Crystal  Symmetry  System  Method  Remark  Result  measured
Mg2MnPuO6  R3  -  r2SCAN+U  -  energy above the ground-state hull 159 meV/atom; ρ 6.59 g/cc; formation energy with SOC -2.784 eV/atom  -
TiO2(101) (I41/amd) contacted by NbO(110) (Pm-3m)  -  -  r2SCAN+rVV10 with HSE06 band edges  this method failed a lab check: a barrier's change between two metals on one substrate  n-type barrier height 0.14 eV; p-type barrier height 3.45 eV  -
monoclinic La4BiSbSe2  P2/m, #10  -  r2SCAN+rVV10  -  second-order elastic constant C44 53.9 GPa; second-order elastic constant C55 53.0 GPa; second-order elastic constant C66 38.2 GPa; second-order elastic constant C15 -24.2 GPa; second-order elastic constant C25 22.7 GPa; second-order elastic constant C35 0.9 GPa  -
triclinic AsOF  P-1, #2  -  HSE06+D3  -  calculated electronic band gap 4.9 eV  -
ScCo5P2  Immm  -  r2SCAN  -  mean net atomic charge of Sc from Bader analysis 1.64 e; mean net atomic charge of Co from Bader analysis -0.04 e; mean net atomic charge of P from Bader analysis -0.73 e  -
Li2CaZrAs4  P4mm  +1.5% biaxial strain in the (110) plane  r2SCAN  -  electronic DOS in a window of about ±0.2 eV centered on the Fermi energy 0.311 states/eV per atom; energy difference ΔE with respect to the unstrained lattice 2.862 meV/atom; average in-plane stress (σxx + σyy)/2 (tensile > 0) 1.778 GPa  -
orthorhombic K6NaMg7H8F13  Pmm2, #25  carriers: holes  HSE06 with spin-orbit coupling where it matters, at 300 K  -  density of states effective mass of holes calculated with the HSE06 hybrid functional 1.13 m_0  -
orthorhombic Li2SrBr4  Imma, #74  -  a hybrid's calculation of manganese's light (HSE06 ΔSCF on r2SCAN+U's structure, scaled to measurement)  -  Eem(Mn²⁺) 2.07 eV  -
trigonal VFe4Co  P3m1, #156  -  r2SCAN  -  magnetic moment 1.7 μB/atom  -
Au4Ag4Sn  I4/mmm  -  r2SCAN  -  electronic DOS in a window of about ±0.2 eV centered on the Fermi energy 0.260 states/eV per atom  -
orthorhombic Sc2AgIn3  Pmm2, #25  -  r2SCAN  -  cell volume per atom 22 A^3/atom  -
monoclinic CsSbPo2  P21/c, #14  Te substitutional on Sb (Te_Sb), at the allowed chemical potentials that minimize its formation energy  r2SCAN+rVV10 with HSE06 band edges  -  defect formation enthalpy with the Fermi energy at midgap 0.75 eV  -
kesterite copper zinc germanium selenide  -  -  LAK  -  formation energy from the elements -0.5 eV/atom  -
monoclinic SiPN3  P21, #4  at a temperature of 600 K  r2SCAN  -  heat-carrier mean free path (median) 98 nm; median phonon group velocity (heat-carrying modes) 5.8 km/s; median lifetime of heat-carrying phonons 16 ps  -
rhombohedral strontium stannate  R-3, #148  -  HSE06  -  cell volume per atom 15 A^3/atom  SrSnO3 (Pnma): volume 13.13 Å³/atom (diffraction)
RbHgF5  C2/m  -  r2SCAN  -  pressure derivative of the band gap 14.4 meV/GPa; calculated volumetric deformation potential of the energy gap -0.29 eV; calculated derivative of the smallest direct gap with respect to ln V -0.33 eV; modulus of hydrostatic compression 20.1 GPa  -
cubic zirconium oxysulfide  -  Zr monovacancy (V_Zr), at the allowed chemical potentials that minimize its formation energy  r2SCAN with HSE06 band edges  -  defect formation enthalpy with the Fermi energy at midgap 4.54 eV  -
12H polytype of cadmium iodide  P-3m1, #164  two-dimensional crystal, 2-layer slab  LDA  -  cleavage energy 0.2 J m-2  -
ScSn2  Cmcm  -  PBEsol  -  lowest optical phonon frequency at Γ (imaginary shown as negative) 60.32 cm⁻¹  -
tetragonal BiRu2O5  P4/mmm, #123  -  r2SCAN+rVV10  -  ρ 8.49 g/cc; decomposition energy ΔEd (compound minus competing phases) 302 meV/atom; cohesive energy 4.70 eV/atom; Fermi-level density of states 0.29 per eV per atom  -
Ti2Ni2Cu  P4/mbm  -  r2SCAN  -  Ti 3d PDOS per atom integrated over occupied states 3.0; occupied Ti 3d band center relative to the Fermi level -2.27 eV; Ni 3d PDOS per atom integrated over occupied states 8.8; occupied Ni 3d band center relative to the Fermi level -2.63 eV; Cu 3d PDOS per atom integrated over occupied states 9.7; occupied Cu 3d band center relative to the Fermi level -3.07 eV  -
ordered Hf0.5Zr0.5O2  P-1, #2  Hf_Zr–Zr_Hf double antisite, charge: 0  r2SCAN  -  formation energy of a pair of neighbouring anti-site defects 0.00 eV  -
monoclinic ScGa  P21/m, #11  -  HSE06  -  cell volume per atom 20 A^3/atom  ScGa (Cmcm): volume 19.98 Å³/atom (diffraction)
tetragonal Ni2Pd4CuAu  P4/mmm, #123  double counting: fixed, bands: pbesol, kelvin: 600  PBEsol+DMFT at 600 K with a fixed double counting, paramagnetic  -  DMFT spectral gap in the paramagnetic state 0.0 eV; largest screened local moment along one axis from paramagnetic DMFT 0.73 μ_B; largest DMFT instantaneous local moment m_inst along the spin quantisation axis 1.06 μ_B  -